Computed values

NiPt2Au (space group R-3m) was studied in r2SCAN, where its real part ε1 of the complex permittivity for 633 nm light equals -14 and its imaginary part of the relative permittivity at 633 nm equals 19.

Within r²SCAN+U shifted to the HSE06 gap, NaCeIn2Br6 (space group R3) is found to have a refractive index in the long-wavelength limit of 1.82, an ε∞ of 3.30, an index of refraction n for 589 nm light of 1.86, a zero-frequency electronic birefringence Δn(0) of 0.016, a birefringence Δn at 589 nm of 0.018 and a νd of 30.

monoclinic Sr2Ni3F10 (space group No. 12) was studied in r²SCAN+U, where its shear modulus of elasticity equals 30.9 GPa, its elastic modulus equals 82.8 GPa, its negative ratio of transverse to axial strain equals 0.34, its crystallographic density Dx equals 4.85 g/cm³, its hydrostatic bulk modulus equals 84.2 GPa and its universal anisotropy index A^U equals 0.47.

Within PET-MAD-S 1.6 (machine-learned potential), Sb2SO6 (space group C2/c) (-2.25% biaxial strain in the (010) plane) is found to have a total energy per atom referenced to zero strain of 2.432 meV per atom and an average of the two in-plane principal stresses (tension taken as positive) of -1.262 GPa.

Within HSE06, orthorhombic SrLaNaSSe2 (space group No. 63) is found to have a lowest q = 0 optical phonon frequency ν_opt (minus sign if imaginary) of 30.15 1/cm.

monoclinic Ba3RhZn3 (space group No. 12) was studied in r2SCAN, where its rhodium electric field gradient (Vzz) equals -4.51 ×10²¹ V/m² and its electric field gradient asymmetry η at the rhodium nucleus equals 0.72.

Within r2SCAN, wurtzite gallium arsenide (applied [0001]–[1-100] shear of +3.6%) is found to have a CBM effective mass of 0.05 m0. When unstrained GaAs (phase not stated) is measured, the electron mass is 0.067 m_e (zone centre).

Electrons in double perovskite Ba2MgWO6 (space group Fm-3m) was studied in HSE06+SOC, where its highest power factor normalised by the relaxation time at 300 K equals 18 ×10¹⁰ W/(m K² s), its highest power factor normalised by the relaxation time at 600 K equals 43 ×10¹⁰ W/(m K² s) and its highest power factor normalised by the relaxation time at 900 K equals 55 ×10¹⁰ W/(m K² s).

Within r2SCAN, trigonal AgZnInF6 (space group No. 163) is found to have a Frohlich constant for electrons of 3.72, an electron polaron binding energy Ep of 143 meV, a polaronic electron mass of 1.1 m0, a Fröhlich coupling constant α for holes of 12.3 and a ⟨ħω_LO⟩ of 36 meV.

A Li atom occupying an Al site in glassy O0.6Al0.4 (mean value for the sites sampled) was studied in HSE06 (remark: this method missed its lab check; a learned potential made the glass; only 1 of 6 sites gave a value), where its 0 → -1 charge transition level above the valence band top, atoms fixed in the relaxed structure of charge state 0 equals 2.65 eV and its vertical charge transition level below the CBM, charge 0 to -1 equals 2.79 eV.

Within r²SCAN+rVV10, alpha-bismuth(III) selenide is found to have an average linear TEC at T = 100 K of 12.5 10⁻⁶/K, an average linear TEC at T = 200 K of 14.1 10⁻⁶/K, an average linear TEC at T = 300 K of 14.5 10⁻⁶/K, an average linear TEC at T = 400 K of 14.6 10⁻⁶/K, an average linear TEC at T = 500 K of 14.7 10⁻⁶/K and an average linear TEC at T = 700 K of 14.7 10⁻⁶/K. As measured, it has a linear thermal expansion coefficient of 13.67 10⁻⁶/K (at 270 K, by x-ray diffraction, on a powder).

wurtzite-derived Mg2PN3 (-1% uniaxial strain parallel to [001]) was studied in r²SCAN+D3(BJ), where its average volume per atom equals 10.6 A^3/atom. As measured, unstrained Mg2PN3 (Cmc21) has a volume of 10.87 Å³/atom (diffraction).

Holes in orthorhombic ordered Ba0.75Sr0.25S (space group No. 65) was studied in HSE06+SOC, where its highest power factor normalised by the relaxation time at 300 K equals 25 ×10¹⁰ W/(m K² s), its highest power factor normalised by the relaxation time at 600 K equals 62 ×10¹⁰ W/(m K² s) and its highest power factor normalised by the relaxation time at 900 K equals 85 ×10¹⁰ W/(m K² s).

K7BaLu2B15O30 (space group R32) was studied in r2SCAN, where its theoretical direct gap Eg^dir equals 4.91 eV.

Within r²SCAN+U, trigonal AgNiIrF6 (space group No. 163) is found to have a percent expansion of the a axis for 1% volume expansion of 0.06 and a per cent change in c-axis length for a unit-cell volume change of 1 per cent of 0.88.

The (01-12) facet of rhombohedral Nb2V3Cr (space group No. 166) (outermost layer a half layer of V, subsurface Nb) was studied in r2SCAN, where its tensile surface stress τ averaged over in-plane directions equals 3.7 N/m.